Simulation summary

Q: What does DFT-PBEsol give for orthorhombic Au1 B2 Hf2 [Cmmm]?
A: The volume is 13 A^3/atom.

Task: estimate the DFT-HSE06 result for FeSn2 [Fddd] (spins alternating (010) planes).
Answer: volume 21 A^3/atom
Measurements on FeSn2 (I4/mcm) find a volume of 18.97 Å³/atom (diffraction).

Q: What does DFT-r2SCAN give for trigonal Mo3 Nb2 Ru4 [P3̄m1]?
A: The volume is 15 A^3/atom.

Task: estimate the rigid-ion Morse (force field) result for orthorhombic Ca1 Mg1 O6 Sn2 [Imm2].
Answer: volume 12 A^3/atom

Task: estimate the DFT-r2SCAN result for hexagonal C2 Mo1 Si1 Ti2 [P6̄m2].
Answer: volume 12 A^3/atom

Task: estimate the DFT-r2SCAN result for Rb2Si2O5 [C2/c].
Answer: volume 17 A^3/atom

Task: estimate the PET-OMat-S (machine-learned potential) result for monoclinic Ag2 F4 O2 Ru1 [C2/m] (-3% (010) biaxial strain) (remark: doubtful: it relaxed to a cell whose proportions differ from the given one's by over 8%).
Answer: volume 18 A^3/atom

Task: estimate the DFT-r2SCAN result for trigonal Li2 N2 Np1 [P3̄m1].
Answer: volume 12 A^3/atom

Q: What does MACE-MPA-0 (machine-learned potential) give for cubic Al1 Au4 Ga3 Zr4 [P4̄3m]?
A: The volume is 21 A^3/atom.

Task: estimate the DFT-r2SCAN result for Mg2Ga4Si5O18 [Cccm].
Answer: volume 14 A^3/atom

Q: What does SevenNet-0 (machine-learned potential) give for rhombohedral Cd3 Hg4 Se2 Te5 [R3m]?
A: The volume is 35 A^3/atom.

Task: estimate the DFT-HSE06 result for B2 RhAl (+2% (111) biaxial strain).
Answer: volume 13 A^3/atom

Task: estimate the DFT-r2SCAN result for triclinic Al1 Se3 Te1 Tl1 Zn1 [P1] (-1.5% (001) biaxial strain).
Answer: volume 28 A^3/atom

Q: What does DFT-r2SCAN give for HfFeRuGe [F-43m]?
A: The volume is 14 A^3/atom.

Task: estimate the DFT-r2SCAN result for tetragonal Ba1 Cd2 F7 [I4/mmm].
Answer: volume 14 A^3/atom

Task: estimate the r2SCAN+rVV10 result for triclinic C₂₄H₁₈CuN₂O₈ [P1̄].
Answer: volume 10 A^3/atom

Task: estimate the HSE03+SOC result for hexagonal Ag3 La1 Ni2 [P6/mmm].
Answer: volume 18 A^3/atom

Q: What does r2SCAN+U+rVV10 give for triclinic Br5 Hg1 Mn1 [P1̄]?
A: The volume is 29 A^3/atom.

Task: estimate the DFT-PBEsol result for cubic Br6 Cs3 Sc1 [Fm3̄m].
Answer: volume 42 A^3/atom

Q: What does HISS give for tetragonal Ni6 Sn1 Ta1 [P4/mmm]?
A: The volume is 12 A^3/atom.

Task: estimate the DFT-PBEsol result for Al2TiO5 [Pnnm].
Answer: volume 12 A^3/atom

Task: estimate the BEEF-vdW result for tetragonal Ca1 Ge3 Rh1 [I4mm].
Answer: volume 20 A^3/atom

Task: estimate the r2SCAN+D3(BJ)-ATM result for monoclinic As5 B3 Ga1 In1 [Cm].
Answer: volume 18 A^3/atom

Task: estimate the DFT-HSE06 result for orthorhombic Ag3 Al1 Zn2 [Cmmm].
Answer: volume 16 A^3/atom

Task: estimate the MS0 result for rhombohedral F6 Fr1 Os1 [R3̄m].
Answer: volume 20 A^3/atom

Task: estimate the DFT-r2SCAN result for hexagonal ordered ScTe₀.₅S₀.₅ [P6₃/mmc] (-1.2% (0001) biaxial strain).
Answer: volume 21 A^3/atom

Task: estimate the DFT-r2SCAN result for monoclinic Ba1 In9 Mg3 [C2/m].
Answer: volume 26 A^3/atom

Q: What does MACE-MPA-0 (machine-learned potential) give for TaTi3C2Si2 [Pmm2]?
A: The volume is 14 A^3/atom.

Q: What does DFT-r2SCAN give for cubic In2 La1 [Fd3̄m]?
A: The volume is 27 A^3/atom.

Q: What does DFT-r2SCAN give for rhombohedral Ba1 C1 O3 [R3m] (+1% (0001) biaxial strain)?
A: The volume is 15 A^3/atom.
Experimentally, unstrained Ba1 C1 O3 (Pnma) has a volume of 15.23 Å³/atom (298 K, diffraction).

Task: estimate the HSE03+SOC result for trigonal C2 Nb3 P2 Ti1 [P3m1].
Answer: volume 13 A^3/atom

Task: estimate the r2SCAN+rVV10 result for trigonal Cl6 K1 Pu1 Rb1 [P3̄1c].
Answer: volume 34 A^3/atom